{"compound": "Ba2BrH3", "space_group": "#164", "measured": "volume = 21.56 Å³/atom (diffraction)", "method": "r2SCAN+D4", "volume [Å³/atom]": 21.6}